Calculated properties

crystal & space group & case & theory & remark & result & experimental value \\
\hline
scheelite LuVO$_4$ & - & applied [100]–[001] shear of +4.5% & PET-OMat-S (machine-learned potential) & - & elastic strain energy 3.826 meV/atom; shear stress σ$_s$ 2.346 GPa & - \\
NaNpO4 & Cmmm & - & r²SCAN shifted to the HSE06 gap + spin-orbit coupling & - & refractive index in the long-wavelength limit 2.15; high-frequency dielectric constant ε$_∞$ 4.62; refractive index n (λ = 589 nm) 2.32; zero-frequency electronic birefringence Δn(0) 0.625; 589 nm birefringence 0.859; direct absorption edge (α = 1 μm⁻¹) 2.52 eV & - \\
tetragonal YGa$_2$Sb & P4/mmm, tetragonal & - & r2SCAN & metallic, and in good metals electrons carry most of the heat & B/G 1.93; v$_l$ 4.12 km/s; v$_t$ 2.28 km/s; average acoustic velocity 2.54 km/s; Debye temperature θ$_D$ 270 K; minimal lattice thermal conductivity (k$_{min}$) 0.62 W/mK & - \\
BaMg2 & Fd-3m & - & r2SCAN & - & G 11.2 GPa; Young's modulus E 28.9 GPa; Poisson coefficient 0.29; crystal density 3.00 g cm⁻³; inverse volume compressibility 22.8 GPa; universal anisotropy index A^U 0.03 & - \\
orthorhombic Sb$_2$Se$_3$ & - & - & r²SCAN+rVV10 & - & bulk elastic modulus 27 GPa & bulk modulus = 30 GPa (powder, pressure-volume equation of state) \\
Sr6CaSn(BO3)6 & R-3 & electrons & HSE06 + spin-orbit coupling & - & (S²σ/τ)_max at T = 300 K 3.2 ×10¹⁰ W/(m K² s); (S²σ/τ)_max at T = 600 K 8.3 ×10¹⁰ W/(m K² s); (S²σ/τ)_max at T = 900 K 13 ×10¹⁰ W/(m K² s) & - \\
HfCoSn & P-62m & - & r2SCAN & - & d ln M/d ln V 1.68; inverse volume compressibility 148 GPa & - \\
low quartz (SiO$_2$) & - & As$_{\mathrm{Si}}$-O$_{\mathrm{i}}$ associate & PBE0 & the host may rearrange around As_Si–O_i(-3); As_Si–O_i(-3) may not be converged & (−/3−) defect level above the top of the valence band 7.08 eV & - \\
tetragonal ThZn$_4$(101) surface & I4/mmm, tetragonal & terminated by Zn over Zn and Th & r2SCAN & - & scalar surface stress ½ Tr f (positive if tensile) 1.8 N/m & - \\
rhombohedral YMgPt$_4$Al$_2$ & R-3m, rhombohedral & - & r2SCAN & - & DOS at the Fermi level 0.43 per eV per atom & - \\
orthorhombic FeSi$_2$ & Cmce, orthorhombic & Li$_{\mathrm{Si}}$ defect (site 1 of 2), substituted fraction x = 1/16 & PBEsol & - & calculated maximum gap around the Fermi energy 0.404 eV; calculated HOMO-LUMO gap 0.000 eV & undoped FeSi2 (beta (orthorhombic), Cmce): band gap = 0.81 eV (single crystal, 4 K, optical transmission) \\
Fe$_5$Rh & - & (100) thin film, slab thickness of about 13 Å & PBEsol+DMFT & - & largest long-lived d-shell local moment in the paramagnetic state 2.713 μB; largest instantaneous d-shell magnetic moment 2.889 μB & - \\
trigonal TiTeSe & P3m1, trigonal & - & r²SCAN+D4 & - & crystal density 5.61 g cm⁻³; energy above the convex hull of competing phases -8 meV/atom; electronic DOS g(E$_F$) 0.33 per eV per atom & TiTeSe (CdI2 type, P-3m1): density = 5.79 g/cm³ (X-ray diffraction) \\
a-SiO$_2$/Sn$_3$Be interface & - & - & r²SCAN with HSE06 band edges & a learned potential made the glass; doubtful & p-type SBH 5.255 eV & - \\
rhombohedral ZrMn$_2$ & R-3m, rhombohedral & - & r²SCAN + spin-orbit coupling & - & magnetic anisotropy constant K -1.43 MJ/m³; magnetic anisotropy energy (MAE) -0.22 meV per magnetic atom; spin magnetization 0.50 T & - \\
Tl3CoBr6 & Cmc21 & - & r²SCAN+U+rVV10 & - & N(E$_F$) with SOC 0.62 per eV per atom & - \\